First-principles data

Measurements on CuAl2 (I4/mcm) find a resistivity of 6.5 μΩ cm (295 K). phonons alone in r2SCAN, at 300 K gives CuAl2 [P4/mmm] an electron λ_mfp (300 K, r2SCAN, any SOC correction applied) of 20.4 nm and an intrinsic (phonon-limited) resistivity ρ at 300 K of 5.89 μΩ-cm.
the Boltzmann equation for a metal (on r2SCAN's electron-phonon coupling, with PBEsol's spin-orbit correction) predicts that Nb₂Hf₂C₃ [C2/m] has an electron λ_mfp (300 K, r2SCAN, any SOC correction applied) of 8.9 nm, an intrinsic (phonon-limited) resistivity ρ at 300 K of 22.05 μΩ-cm, a ρ(300 K) for 8 nm × 8 nm wire (r2SCAN, SOC-corrected where applicable) of 31.2 μΩ-cm, a Drude momentum relaxation time of electrons at 300 K in r2SCAN, with any spin-orbit coupling correction included of 16.1 fs, a ratio of worst-direction to best-direction resistivity in r2SCAN, after any SOC correction of 2.11 and a ρph(300 K) along the best-conducting direction (r2SCAN, SOC-corrected where applicable) of 15.33 μΩ-cm.